First-principles data

r2SCAN+U predicts that calcium nickel oxide (CaNi₂O₄) [Pnma, orthorhombic] has a theoretical whole band gap of the insulating spin of 3.08 eV.
DFT-HSE06 gives GeSc₂Se [R3̄m, rhombohedral] a theoretical band gap of 0.00 eV.
r2SCAN+U gives La2CoO5 [P1] a shear modulus of 42.5 GPa, a Young's modulus of 110 GPa, a Poisson ratio of 0.30, a density of 5.66 g/cm³, a hydrostatic bulk modulus of 92.0 GPa and a universal anisotropy index of 0.18.
DFT-r2SCAN predicts that the Sc-Ru-Au compound Sc₈Ru₂Au [Imm2, orthorhombic] has a volume of 20.5 Å³ per atom.
r2SCAN+rVV10 predicts that C6H12F6N2OSi [P21] has an electrons per atom (filled shells, C 2p) of 2.8, a band centre from the valence band top (filled shells, C 2p) of -3.89 eV, an electrons per atom (filled shells, O 2p) of 5.0, a band centre from the valence band top (filled shells, O 2p) of -3.03 eV, an electrons per atom (filled shells, F 2p) of 5.7 and a band centre from the valence band top (filled shells, F 2p) of -3.22 eV.
DFT-r2SCAN predicts that the La-Cu-Au-Sn compound LaCuAuSn₂ [I4̄m2, tetragonal] (lattice fixed to that of LaCuAuGe₂) has a mean distance to the nearest neighbour of 2.689 Å and a mean distance from the Sn site to its 5 nearest neighbours of 2.544 Å.
an optimally tuned hybrid predicts that calcium beryllium nitride (CaBe₈N₆) [C2/m, monoclinic] has a theoretical band gap of 4.34 eV.
r2SCAN+rVV10 gives K₂CdZr(C₂O₄)₄·8H₂O [I4̄, tetragonal] a mean electron effective mass of 13.00 electron masses.
DFT-r2SCAN predicts that the Ba-Ag-Au compound Ba₂AgAu [Amm2, orthorhombic] has an interband ε2 (3 eV) of 4.0 and an interband ε2 (5 eV) of 4.0.
r2SCAN+rVV10 predicts that indium selenide (In₃Se) [R3̄m, rhombohedral] has a volume of 26.1 Å³ per atom.
r2SCAN+rVV10 gives C₂₆H₂₆O₈ [P1̄, triclinic] an elastic constant (C44) of 6.3 GPa, an elastic constant (C55) of 5.7 GPa, an elastic constant (C66) of 9.5 GPa, an elastic constant (C14) of 0.0 GPa, an elastic constant (C15) of 1.3 GPa and an elastic constant (C16) of -1.6 GPa.
DFT-r2SCAN predicts that Ga₂GeS₆Sn [Fdd2, orthorhombic] has an electronic permittivity by r2SCAN of 6.16.
r2SCAN+rVV10 predicts that strontium vanadium fluoride (SrV₂F₁₂) [P4̄m2, tetragonal] has a nearest neighbours (V–F) of 1.71 Å and a nearest neighbours (Sr–F) of 2.63 Å.
r2SCAN+rVV10 predicts that InPS₄ [P1̄, triclinic] has an electrons per atom (filled shells, In 5s) of 0.9, a band centre from the valence band top (filled shells, In 5s) of -5.79 eV, an electrons per atom (filled shells, In 5p) of 1.5, an electrons per atom (filled shells, P 3p) of 2.8, an electrons per atom (filled shells, S 3p) of 4.5 and a band centre from the valence band top (filled shells, S 3p) of -2.35 eV.
DFT (LDA) gives L12 FePt₃ [Pm3̄m, cubic] (-1.6% equibiaxial strain in (001)) (remark: not the ground state) a net magnetic moment of 1.01 μB per atom. In the lab, unstrained Fe0.25Pt0.75 (alloy, Fm-3m) shows a saturation moment per atom of 0.94 μB (4.2 K, magnetization).
DFT-r2SCAN predicts that the Y-Mg-Cu-Ga compound Y₃Mg₃Cu₂Ga [P6̄2m, hexagonal] has a permittivity at 633 nm (ε1) of -6.3 and a permittivity at 633 nm (ε2) of 20.
DFT-r2SCAN predicts that calcium silver gallium silicide (Ca₃AgGa₃Si₂) [P6̄2m, hexagonal] has a states at the Fermi level of 0.18 per eV per atom.
r2SCAN+rVV10 predicts that face-centered cubic Pb (100) deposited on tetragonal AgLaOS (103), coincidence cell 2 has a shortest distance across of 2.38 Å and an interface dipole of 0.0124 eV.
DFT-r2SCAN gives hafnium titanate [Pnc2, orthorhombic] a lattice constant a of 5.030 Å, a lattice constant b of 4.758 Å and a lattice constant c of 5.654 Å.
r2SCAN+rVV10 predicts that Ge₂Sr₅Te₂ [Cmce, orthorhombic] has an electron mass (along c) of 0.60 m_e, an electron mass (along b) of 0.66 m_e and an electron mass (along a) of 1.2 m_e.
DFT-r2SCAN gives barium holmium copper oxide (BaHo₂CuO₅) [Pnma, orthorhombic] (remark: 4f levels left out; 4f moments left out) a gap slope with pressure of 1.1 meV/GPa, a theoretical gap slope with log volume of -0.15 eV, a theoretical least direct gap slope with log volume of -0.10 eV, a log moment slope with log volume of 0.05 and a hydrostatic bulk modulus of 137 GPa.
perturbation theory (r2SCAN) gives Ag₂GeMgTe₄ [I4̄, tetragonal] an electronic permittivity, as AMSET was given it of 9.9.
DFT-r2SCAN predicts that thallium neptunium tungsten oxide (Tl₂NpW₃O₁₂) [R3̄m, rhombohedral] has an energy above hull of 52 meV/atom, a cohesive energy of 6.00 eV/atom, a density of 7.79 g/cm³ and a formation energy with spin-orbit coupling of -2.274 eV/atom.
r2SCAN with spin–orbit coupling gives zirconium ruthenium carbide (ZrRu₃C) [Pm3̄m, cubic] (remark: The undoped crystal's own electrons and holes change the coefficient by 10 μV/K or more up to 10²¹ per cm³ at 300 K, up to 10²¹ at 600 K and up to 10²¹ at 900 K, and the second set's often at heavier doping and lower temperature too. Those values hang on the overlap, and on giving electrons and holes the same relaxation time. r2SCAN can close a real gap. HSE06 gives these bands no gap) a undoped conductivity over relaxation time (300 K) of 350 ×10¹⁸ per Ω m s, a undoped conductivity over relaxation time (600 K) of 360 ×10¹⁸ per Ω m s and a undoped conductivity over relaxation time (900 K) of 360 ×10¹⁸ per Ω m s.
r2SCAN+U+rVV10 predicts that cesium copper manganese bromide (CsCuMnBr₆) [P1, triclinic] has a mean electron effective mass of 14.00 electron masses.
DFT-PBEsol gives the (001) surface of UGeO4 [I41/a] (11.0 Å film) a surface energy of 1.00 J/m².
PBEsol with the coupling to phonons predicts that V3Mo3Si2 [R32] has a Sommerfeld coefficient γ of 10.33 mJ/(mol K²).
DFT-PBEsol predicts that the Mn-V-Rh compound Mn₃VRh₄ [Im3̄m, cubic] (remark: without LO-TO splitting) has a highest zone-center phonon frequency of 280 cm⁻¹.
HSE06 with spin–orbit coupling predicts that the Sr-Zn-Bi compound SrZnBi₂ [I4/mmm, tetragonal] has a undoped conductivity over relaxation time (a, 300 K) of 81 ×10¹⁸ per Ω m s, a undoped conductivity over relaxation time (a, 600 K) of 130 ×10¹⁸ per Ω m s, a undoped conductivity over relaxation time (a, 900 K) of 180 ×10¹⁸ per Ω m s, a undoped conductivity over relaxation time (c, 300 K) of 6.4 ×10¹⁸ per Ω m s, a undoped conductivity over relaxation time (c, 600 K) of 9.0 ×10¹⁸ per Ω m s and a undoped conductivity over relaxation time (c, 900 K) of 11 ×10¹⁸ per Ω m s.
DFT-r2SCAN predicts that LiSc2SbO6 [R3] has a field gradient Vzz (Li) of 0.148 ×10²¹ V/m², a field gradient's asymmetry (Li) of 0.00, a quadrupole coupling size (Li) of 0.143 MHz, a highest NQR line (Li) of 0.072 MHz, a field gradient Vzz (Sb) of 1.16 ×10²¹ V/m² and a field gradient's asymmetry (Sb) of 0.00.
DFT-r2SCAN gives the Au-In-Sn compound AuInSn₂ [Cmcm, orthorhombic] a resistivity times mean free path along worst axis of 21.0 ×10⁻¹⁶ Ω m².
DFT-r2SCAN predicts that the Y-Al-Bi compound Y₆Al₂Bi [Immm, orthorhombic] has a mean Bader basin volume (Y) of 23.6 Å³, a mean Bader basin volume (Al) of 35.1 Å³ and a mean Bader basin volume (Bi) of 46.8 Å³.